Crystal & Symmetry & Case & experiment & Functional & Remark & Result \\
\hline
wurtzite CdS & P63mc & - & volume = 25.12 Å³/atom (diffraction) & MS2 & - & atomic volume 25.5 Å³/atom \\
ε-Bi2O3 & - & - & - & r2SCAN+D4 & - & magnetic moment per atom 0.00 μB/atom \\
Sn & P6_3/mmc & - & Sn (I41/amd): volume = 27.05 Å³/atom (diffraction) & GGA-PBEsol & - & atomic volume 34.8 Å³/atom \\
ordered Sc0.6Ga0.2Al0.2N & Cm & neutral V_N (next to 1 Al and 5 Sc), 30-atom cell & - & r²SCAN & - & average nearest-neighbor outward relaxation at the defect site 0.067 Å; maximum host-atom displacement 0.100 Å \\
AcMgTl2 & Fm-3m & - & - & r²SCAN & - & magnetic moment per atom 0.00 μB/atom \\
K2AgVS4 & Fddd & - & - & HSE & - & theoretical band gap 1.89 eV \\
BaSrNb2O6 & P4/mmm & - & - & r²SCAN & - & spectral width of the transparent region above the lowest plasmon frequency 0.55 eV; spectral width of the hyperbolic region 0.00 eV; chroma 82; CIELAB lightness 58; a* 60; CIELAB yellow-blue coordinate b* 55 \\
marcasite-type RuSb2 & - & - & - & r2SCAN, Reuss's bound at 300 K & - & r2SCAN Reuss-averaged bulk modulus at 300 K 120 GPa \\
CsNb2HO5 & I4_1md & - & - & r²SCAN & - & crystallographic density Dx 4.64 g/cm³; formation energy with respect to competing phases 43 meV per atom; cohesive energy per atom 5.77 eV per atom \\
Sc2SbCl2 & P-3m1 & - & - & r2SCAN+rVV10 & - & crystallographic density Dx 3.87 g/cm³; cohesive energy per atom 4.53 eV per atom; total density of states (TDOS) at EF 0.405 per eV per atom \\
CsLuS2 & P6_3/mmc & - & - & r2SCAN+rVV10 & without LO-TO splitting & maximum zone-center phonon frequency (no LO-TO splitting) 294 cm-1 \\
BiPdTe & P3m1 & - & - & r2SCAN+rVV10 & - & magnetic moment per atom 0.00 μB/atom \\
AlMoCl6 & P2/c & - & - & r2SCAN+rVV10 & - & crystallographic density Dx 3.07 g/cm³; formation energy with respect to competing phases 2 meV per atom; cohesive energy per atom 3.76 eV per atom \\
CoFe4AlO8 & P-1 & - & - & r2SCAN+U & - & crystallographic density Dx 5.01 g/cm³; formation energy with respect to competing phases 21 meV per atom \\
ordered Rb0.8K0.2Au & I4/m & - & - & GGA-PBE & - & theoretical smallest direct gap 2.31 eV \\
Zr3Nb2BeSi3 & P6_3/mcm & - & - & r²SCAN & - & atomic volume 16.6 Å³/atom \\
TiNbMoAl & F-43m & - & - & GGA-PBEsol & - & atomic volume 16.0 Å³/atom \\
rutile VO2 & - & (001) surface, 5.6 Å film & VO2 (P21/c): work function = 4.81 eV & GGA-PBEsol & - & workfunction 4.81 eV \\
KTh2V3O12 & C2/c & gap: HSE06 & - & the Bethe-Salpeter equation (on r2SCAN's bands) & - & BSE binding energy of the lowest singlet exciton 1.385 eV; total oscillator strength density of the lowest-lying bright exciton 0.33 per nm³; oscillator strength of the first bright exciton along its strongest polarization direction 1.0 per nm³; singlet–triplet energy gap ΔEST 214.6 meV \\
PbMg2N2 & P-3m1 & - & - & r²SCAN & without LO-TO splitting & maximum zone-center phonon frequency (no LO-TO splitting) 476 cm-1 \\
KBiS2 & Fd-3m & - & - & GGA-PBE & - & crystallographic density Dx 4.70 g/cm³; cohesive energy per atom 3.17 eV per atom \\
UPtGa & P-62m & - & - & r²SCAN & - & −ΔE_rxn with H2O(s) 2.44 eV per molecule \\
ZrSn2S6 & C2/m & two-dimensional crystal, 2 layers & - & PBE+D3(BJ) & - & cleaving energy 0.35 J m-2 \\
AgInI4 & P2/m & - & - & PET-OMAD-S+D3(BJ) (machine-learned potential) & - & formation enthalpy -0.70 eV per atom \\